{"formula": "NiMgYbH4", "sg": "P213, no. 198", "xc": "r2SCAN with spin–orbit coupling", "remark": "The undoped crystal's own electrons and holes change the coefficient by 10 μV/K or more up to 10²⁰ per cm³ at 300 K, up to 10²¹ at 600 K and up to 10²¹ at 900 K, and the second set's often at heavier doping and lower temperature too. Those values, of which some even have their sign reversed, hang on the gap, and on giving electrons and holes the same relaxation time. r2SCAN usually makes a gap too narrow. HSE06 gives these bands a gap of 1.86 eV; The holes are so heavy that they may hop rather than move in bands, which the calculation assumes", "undoped conductivity over relaxation time (300 K) [×10¹⁸ per Ω m s]": 0.026, "undoped conductivity over relaxation time (600 K) [×10¹⁸ per Ω m s]": 2.1, "undoped conductivity over relaxation time (900 K) [×10¹⁸ per Ω m s]": 8.4}
{"formula": "Lu4Zr3O12", "sg": "P1", "xc": "r2SCAN meta-GGA", "largest longitudinal e [C/m²]": 0.52, "largest longitudinal d [pC/N]": 2.7, "largest shear d [pC/N]": 4.9, "size of hydrostatic d [pC/N]": 1.7, "largest longitudinal g [mV m/N]": 13.2, "largest thickness coupling k2 [%]": 0.5}
{"formula": "Pd3TiSr2As4", "sg": "P-4m2, no. 115", "xc": "r2SCAN meta-GGA", "quadrupole coupling size (Ti) [MHz]": 11.4, "highest NQR line (Ti) [MHz]": 2.44}
{"formula": "CsAlF4·2H2O", "sg": "C2/c, no. 15", "xc": "r2SCAN meta-GGA", "energy above hull [meV/atom]": 0.0, "cohesive energy [eV/atom]": 4.26, "density [g/cm³]": 3.20}
{"formula": "YCaLiBr6", "sg": "P-31c, no. 163", "xc": "r2SCAN+rVV10", "hole mass (in the ab plane) [m_e]": 6.7, "hole mass (along c) [m_e]": 0.71}
{"formula": "TiLa2O5", "sg": "Cmcm, no. 63", "xc": "HSE06 hybrid DFT", "volume [Å³ per atom]": 15.8, "lab value": "TiLa2O5 (Pnma): volume = 15.47 Å³/atom (diffraction)"}
{"formula": "Au4PdLa", "sg": "P-6m2, no. 187", "xc": "r2SCAN meta-GGA", "quadrupole coupling size (Pd) [MHz]": 116, "highest NQR line (Pd) [MHz]": 34.8}
{"formula": "TbCsS2", "sg": "R-3m, no. 166", "xc": "r2SCAN+rVV10 shifted to the HSE06 gap", "refractive index at long wavelengths": 2.18, "electronic permittivity": 4.73, "refractive index at 589 nm": 2.28, "birefringence at long wavelengths": 0.058, "birefringence at 589 nm": 0.073, "Abbe number": 15}
{"formula": "Tc12NaBr25", "sg": "P-1, no. 2", "xc": "r2SCAN+rVV10 shifted to the HSE06 gap", "theoretical onset above band gap [eV]": 0.14, "onset of direct absorption at 10 per μm [eV]": 1.98, "direct absorption at 589 nm [per μm]": 11, "efficiency of an ideal solar cell 0.5 μm thick by direct absorption [%]": 23.9}
{"formula": "ordered GeSe0.5Te0.5", "sg": "R3m, no. 160", "case": "+1.5% uniaxial strain along [1-100]", "xc": "r2SCAN+rVV10", "lowest optical phonon at the zone centre (negative if imaginary) [cm⁻¹]": 52.11}
{"formula": "ordered In0.5Ga0.5Sb", "sg": "R3m, no. 160", "xc": "r2SCAN meta-GGA", "remark": "without LO-TO splitting", "top optical phonon [cm⁻¹]": 214}
{"formula": "RhSbTe", "sg": "P213, no. 198", "xc": "r2SCAN+rVV10", "density [g/cm³]": 8.81, "energy above competing phases [meV/atom]": -66, "cohesive energy [eV/atom]": 4.24, "lab value": "RhSbTe (pyrite type): density = 8.96 g/cm³ (298 K, X-ray density)"}
{"formula": "ZnIn2Te2S2", "sg": "P1", "xc": "r2SCAN and r2SCAN+rVV10", "electronic permittivity": 7.28, "ionic permittivity": 3.45, "refractive index": 2.70, "birefringence": 0.185, "reflectance below the gap": 0.211, "electronic polarisability [Å³ per formula unit]": 32.2}
{"formula": "Pd4Ce2LaGe2Si2", "sg": "Immm, no. 71", "xc": "r2SCAN meta-GGA", "states at the Fermi level [per eV per atom]": 0.68}
{"formula": "TaNiCu2O6", "sg": "P1, no. 1", "xc": "r2SCAN+U", "theoretical band gap [eV]": 0.38}
{"formula": "C4H5ON2I", "sg": "P-1, no. 2", "xc": "r2SCAN+rVV10", "electrons per atom (filled shells, N 2p)": 3.8, "band centre from the valence band top (filled shells, N 2p) [eV]": -4.61, "electrons per atom (filled shells, I 5p)": 4.9, "band centre from the valence band top (filled shells, I 5p) [eV]": -2.09}
{"formula": "In2Sr2BaO6", "sg": "I4mm, no. 107", "xc": "r2SCAN meta-GGA", "nearest neighbours (In–O) [Å]": 2.06, "nearest neighbours (Sr–O) [Å]": 2.45, "nearest neighbours (Ba–O) [Å]": 2.47}
{"formula": "NiPtSr", "sg": "Imma, no. 74", "xc": "SCAN", "density of states within about 0.2 eV of the Fermi level [states/eV per atom]": 0.808}
{"formula": "Ta2MgB6", "sg": "P6/mmm, no. 191", "xc": "r2SCAN meta-GGA", "quadrupole coupling size (Ta) [MHz]": 875, "highest NQR line (Ta) [MHz]": 188, "field gradient Vzz (B) [×10²¹ V/m²]": 0.32, "field gradient's asymmetry (B)": 0.17, "quadrupole coupling size (B) [MHz]": 0.313, "highest NQR line (B) [MHz]": 0.157}
{"formula": "BaLu2O4", "sg": "I41/amd", "case": "P substituting for O, 1 in 16", "xc": "GGA-PBEsol", "remark": "doubtful: two programs disagree under PBEsol", "largest spin moment on one atom [μB]": 0.530}
{"formula": "In4Bi2S9", "sg": "P-3c1, no. 165", "case": "substitutional Sn impurity at the In site, site 4d at 1/3 2/3 0.02", "xc": "DD-RSH-CAM", "remark": "further charges may be stable", "transition level above valence band (+1/-1) [eV]": 1.51, "transition level below conduction band (+1/-1) [eV]": 0.53}
{"formula": "Ba(ClO3)2 (barium chlorate)", "sg": "Fdd2, no. 43", "xc": "r2SCAN meta-GGA", "electrons per atom (filled shells, Ba 5p)": 6.0, "band centre from the valence band top (filled shells, Ba 5p) [eV]": -10.12, "electrons per atom (filled shells, Cl 3p)": 2.4, "band centre from the valence band top (filled shells, Cl 3p) [eV]": -6.57, "electrons per atom (filled shells, O 2p)": 4.8, "band centre from the valence band top (filled shells, O 2p) [eV]": -2.61}
{"formula": "Cu2KRbF6", "sg": "I422, no. 97", "case": "at 4 GPa", "xc": "GGA-PBEsol", "volume [Å³ per atom]": 12.5}
{"formula": "HfGeTe4", "sg": "Cmc21", "xc": "r2SCAN+rVV10", "shear modulus [GPa]": 20.8, "Young's modulus [GPa]": 50.5, "Poisson ratio": 0.21, "density [g/cm³]": 7.11, "hydrostatic bulk modulus [GPa]": 25.9, "universal anisotropy index": 0.98, "lab value": "density = 7.35 g/cm³ (orthorhombic, 113 K, X-ray density)"}